Computed values

LaMgAg2 (space group No. 225) by DFT (r2SCAN) -> net magnetic moment μ 0.0 μ_B/atom
NbRu2Ir (space group P4/mmm) by DFT-PBEsol -> C13 242.5 GPa, C33 445.8 GPa, C44 227.9 GPa, intraband plasma frequency ωp (isotropic average) 7.368 eV, ab-plane unscreened plasma frequency 7.299 eV, intraband plasma frequency ωp (E ∥ c) 7.503 eV
NaCl-type silver chloride by DFT-PBE -> bulk elastic modulus 43 GPa [experiment: bulk modulus = 43.4 GPa (295 K, from elastic constants)]
Cs2Ni3Se4 (space group Fmmm) by DFT (r2SCAN) -> net magnetic moment μ 0.0 μ_B/atom
baddeleyite-type niobium oxynitride (space group No. 14) by DFT (r2SCAN) -> static dielectric constant κ 30
BaLaFe2O6 (space group P4/mmm) by r2SCAN+U (remark: the magnetic order is undecided) -> largest local moment 3.76 μB, magnetisation μ0M 0.86 T, absolute DOS spin polarization at EF 100 %, energy gain of the FM state over the most stable alternative spin configuration 3 meV per magnetic atom
Ir5Cu3 (space group No. 187) by DFT (r2SCAN) -> density ρ 17.81 g/cm³, ΔE vs. competing phases 55 meV per atom, atomisation energy per atom 5.86 eV/atom, total DOS at the Fermi energy 0.68 per eV per atom
TiNiSb (space group F-43m) by PET-OMAD-S (machine-learned potential) -> mean atomic volume 17 Å³ per atom [experiment: volume = 16.87 Å³/atom (diffraction)]
pertechnetyl fluoride (space group No. 14) by r2SCAN+rVV10 -> E_form -1.6 eV/atom
Y2ScInN4 (space group No. 139), neutral Y vacancy, cell size N_atoms = 32 by HSE03 -> theoretical ε(lowest unoccupied) − ε(highest occupied) 0.000 eV, largest on-site spin moment 0.354 μB
Sc2AlC2 (space group No. 139) by DFT (r2SCAN) -> mean atomic volume 14 Å³ per atom
H2SCl2O4 (space group No. 8) by PBE+D3 -> theoretical smallest direct gap 3.07 eV